Computed values

Within HSE06, Fe₃Na₂F₈ [C2/m] is found to have a computed minimum vertical gap between the valence and conduction bands of 3.48 eV.
InKS₂ [C2/c] (structure from r2SCAN with the rVV10 vdW correction) was studied in HSE06, where its computed minimum vertical gap between the valence and conduction bands equals 3.24 eV.
Within HSE06, TlBH4 [F-43m] is found to have a computed minimum vertical gap between the valence and conduction bands of 4.89 eV, a computed band gap with SOC of 4.45 eV and a computed SOC-corrected minimum direct gap of 4.52 eV.
Within HSE06, ordered ZnTe₀.₂₅Se₀.₇₅ [I4̄2m] is found to have a computed minimum vertical gap between the valence and conduction bands of 2.17 eV, a computed band gap with SOC of 1.98 eV, a crystal density of 5.29 g/cm3 and a decomposition energy (negative if stable) of 15 meV atom⁻¹.
Within HSE06, NiCo₂Mn₃P₆O₂₄ [P1] is found to have a computed minimum vertical gap between the valence and conduction bands of 1.69 eV.
Nb₃TeI₇ [P6₃mc] was studied in HSE06, where its computed minimum vertical gap between the valence and conduction bands equals 1.23 eV, its computed band gap with SOC equals 1.12 eV and its computed SOC-corrected minimum direct gap equals 1.12 eV.
Within HSE06+D3, chalcopyrite ZnGeP2 [I-42d] is found to have a computed minimum vertical gap between the valence and conduction bands of 1.97 eV, a computed band gap with SOC of 1.86 eV, a crystal density of 4.28 g/cm3 and a decomposition energy (negative if stable) of -50 meV atom⁻¹. Experiment gives ZnGeP2 (I-42d) a smallest direct gap of 2.37 eV (chalcopyrite, 298 K), a band gap of 2.2 eV and a density of 4.17 g/cm³ (chalcopyrite).
C₁₈H₁₂CuIN₆S₂ [P1̄] was studied in HSE06, where its computed minimum vertical gap between the valence and conduction bands equals 2.02 eV, its computed band gap with SOC equals 1.95 eV and its computed SOC-corrected minimum direct gap equals 1.97 eV.
Within PBE0, CoSb3 [Im-3] (on the r2SCAN structure) is found to have a computed minimum vertical gap between the valence and conduction bands of 1.34 eV. Measurements on it find a band gap of 0.23 eV (skutterudite).
Within r2SCAN, SrMgSnP₂O₈ [P1̄] is found to have a computed minimum vertical gap between the valence and conduction bands of 3.97 eV and a computed band gap with SOC of 3.95 eV.
Fe2VO5 [Cmc21] was studied in r2SCAN+U, where its computed minimum vertical gap between the valence and conduction bands equals 1.33 eV.
Within HSE06, UPbCl₆ [P3̄1c] is found to have a computed minimum vertical gap between the valence and conduction bands of 3.13 eV.
Within r2SCAN+rVV10, ordered Rb₀.₅Na₀.₅HgI₃ [R3] is found to have a computed minimum vertical gap between the valence and conduction bands of 2.34 eV and a computed band gap with SOC of 2.08 eV.
MoHf₂O₆ [P1̄] was studied in HSE06, where its computed minimum vertical gap between the valence and conduction bands equals 1.85 eV.
PaLiF₆ [R3̄] was studied in r2SCAN, where its computed minimum vertical gap between the valence and conduction bands equals 4.80 eV and its computed band gap with SOC equals 4.55 eV.
MoK₆P₄ [P6₃mc] was studied in HSE06, where its computed minimum vertical gap between the valence and conduction bands equals 1.58 eV and its computed band gap with SOC equals 1.49 eV.
Within HSE06, C₇H₇IO₂ [P2₁] is found to have a computed minimum vertical gap between the valence and conduction bands of 3.42 eV, a computed band gap with SOC of 3.27 eV and a computed SOC-corrected minimum direct gap of 3.30 eV.
CuAgBr₆ [P1̄] was studied in HSE06, where its computed minimum vertical gap between the valence and conduction bands equals 1.22 eV.
Within HSE06, HfCu₂Ca₂S₅ [C2/m] is found to have a computed minimum vertical gap between the valence and conduction bands of 1.26 eV, a computed band gap with SOC of 1.03 eV and a computed SOC-corrected minimum direct gap of 1.26 eV.
V3SbO10 [P4/n] was studied in HSE06, where its computed minimum vertical gap between the valence and conduction bands equals 2.36 eV.
Within HSE06, ZrSrSi₂O₇ [P2₁/c] is found to have a computed minimum vertical gap between the valence and conduction bands of 6.77 eV.
KAgHF6 [P1] was studied in HSE06, where its computed minimum vertical gap between the valence and conduction bands equals 2.58 eV.
Within HSE06, Ti₂ON₂ [P1] is found to have a computed minimum vertical gap between the valence and conduction bands of 2.09 eV and a computed band gap with SOC of 2.03 eV.
2D layered perovskite Cs₃Sb₂I₉ (structure from r2SCAN with the rVV10 vdW correction) was studied in DD-RSH-CAM with spin-orbit coupling, where its computed minimum vertical gap between the valence and conduction bands equals 2.17 eV.
NbSbF₁₀ [P1̄] was studied in r2SCAN+rVV10, where its computed minimum vertical gap between the valence and conduction bands equals 5.46 eV and its computed band gap with SOC equals 5.45 eV.
MgBiO₃ [R3] was studied in r2SCANh, where its computed minimum vertical gap between the valence and conduction bands equals 2.24 eV, its crystal density equals 7.49 g/cm3 and its decomposition energy (negative if stable) equals 43 meV atom⁻¹.
C₇H₇N₃O₆ [P1̄] was studied in HSE06, where its computed minimum vertical gap between the valence and conduction bands equals 3.41 eV and its computed band gap with SOC equals 3.40 eV.
Within r2SCAN, Be₃ZnSe₄ [I4̄2m] is found to have a computed minimum vertical gap between the valence and conduction bands of 3.15 eV.
Al₂HgS₄ [Fd3̄m] was studied in r2SCAN, where its computed minimum vertical gap between the valence and conduction bands equals 1.75 eV and its computed band gap with SOC equals 1.72 eV.
C₆H₁₀Br₂HgN₂S₄ [P1̄] was studied in HSE06, where its computed minimum vertical gap between the valence and conduction bands equals 3.99 eV, its computed band gap with SOC equals 3.95 eV and its computed SOC-corrected minimum direct gap equals 3.97 eV.
Within r2SCAN, PbSbO₂Br [Cmcm] is found to have a computed minimum vertical gap between the valence and conduction bands of 2.37 eV and a computed band gap with SOC of 2.20 eV. When PbSbO2Br (alloy, I4/mmm) is measured, the band gap is 2.67 eV (UV/Vis diffuse reflectance).
Within HSE06, HfSr₂O₄ [Pbca] is found to have a computed minimum vertical gap between the valence and conduction bands of 5.77 eV, a computed band gap with SOC of 5.67 eV, a crystal density of 6.52 g/cm3 and a decomposition energy (negative if stable) of 9 meV atom⁻¹.